Simulation summary

crystal & space group & case & expt. & theory & calculated band gap [eV] \\
\hline
Ni$_{2}$SrP$_{2}$ & I4/mmm, #139 & - & Ni2SrP2 (phase not stated): band gap 0 eV (a metal, no gap) & DFT-r2SCAN & 0.00 \\
Ga2GeSe & P-4m2 & - & - & DFT-r2SCAN & 0.48 \\
F3 Se1 Ta1 & Cc, monoclinic & - & - & DFT-HSE06 & 2.97 \\
Ti$_{3}$AlTlO$_{8}$ & R-3m, #166 & - & - & DFT-HSE06 & 3.62 \\
silver vanadium trioxide & R3c, #161 & - & - & DFT-r2SCAN & 1.81 \\
boron nitride & P-6m2, #187 & -4.5% biaxial strain in the (0001) plane & unstrained BN (P-6m2): optical gap 6.04 eV (deep-UV cryogenic micro-photoluminescence of the exciton) & GW (G0W0 from PBE) & 6.30 \\
CuLuO$_{2}$ & P6$_{3}$/mmc, #194 & - & - & r2SCANh & 3.59 \\
NiSi & Pnma & on the lattice of PtSi & - & DFT-r2SCAN & 0.00 \\
MgSO4 & Pnma & - & - & evGW0 & 10.12 \\
In$_{5}$Sb$_{4}$Bi(11-20) & R3m, #160 & 7.0 Å film & - & PBE+D3 & 0.16 \\
Al$_{2}$AsSb & P-4m2, #115 & - & - & GW (G0W0 from PBE) & 1.39 \\
Zn$_{4}$MgO$_{5}$ & Cm, #8 & - & Mg0.2Zn0.8O (wurtzite, P63mc): band gap 3.58 eV (film, 300 K, UV-Vis transmittance and reflectance) & HSE06@PBE & 2.78 \\
ZrHf$_{3}$O$_{8}$ & P-4m2, #115 & -3% biaxial strain in the (001) plane & - & optB88-vdW & 4.54 \\
VLiBO$_{4}$ & Cmcm, #63 & - & - & r2SCAN+U & 1.63 \\
AuCsTe & Pmma, #51 & - & - & G0W0 with spin-orbit coupling & 2.25 \\
zinc-blende indium monophosphide & F-43m, #216 & +1.5% biaxial strain in the (111) plane & unstrained InP (zinc blende, F-43m): band gap 1.34 eV (300 K) & GW (G0W0 from PBE) & 0.92 \\